r2SCAN predicts that LaCrSe3 (space group #62) has an average volume per atom of 22.8 Å³/atom.

r2SCAN predicts that Mg2IrGa (space group #194) has an average volume per atom of 17.4 Å³/atom.

r2SCAN predicts that ordered Ta2.5Nb0.5Ru2 (space group #12) has an average volume per atom of 16.1 Å³/atom.

r2SCAN+rVV10 predicts that La6RhSe5 (space group #12) has an average volume per atom of 28.0 Å³/atom.

PBEsol gives FeCo2In (space group P4/mmm) an average volume per atom of 12.8 Å³/atom. When FeCo2In (Fm-3m) is measured, the volume is 11.67 Å³/atom (diffraction).

r2SCAN+U predicts that CrTi2O6 (space group P42/mnm) has an average volume per atom of 10.1 Å³/atom.

r2SCAN+U gives MnAsO2 (space group #2) an average volume per atom of 12.5 Å³/atom.

LDA predicts that TiPdAu3 (space group #8) has an average volume per atom of 15.5 Å³/atom.

vdW-DF3-opt2 predicts that Sc4C2SbAs (space group #187) has an average volume per atom of 16.9 Å³/atom.

r2SCAN predicts that PbGa4S7 (space group #7) has an average volume per atom of 23.5 Å³/atom.

HSE06+D3(BJ) gives Ga4SSe3Te2 (space group #160) an average volume per atom of 21.8 Å³/atom.

r2SCAN gives Ba2Sr4N3H3 (space group #12) (+1% (010) biaxial strain) an average volume per atom of 21.0 Å³/atom.

r2SCAN gives CaMg2OsH8 (space group #164) an average volume per atom of 9.6 Å³/atom.

SevenNet-l3i5 (machine-learned potential) gives Mg4RhZn (space group #123) an average volume per atom of 18.2 Å³/atom.

r2SCAN gives Hf4Zr3TiO16 (space group P1) an average volume per atom of 11.1 Å³/atom.

r2SCAN+rVV10 predicts that CaTeO3 (space group #4) has an average volume per atom of 16.6 Å³/atom. When it is measured, the volume is 17.48 Å³/atom (diffraction).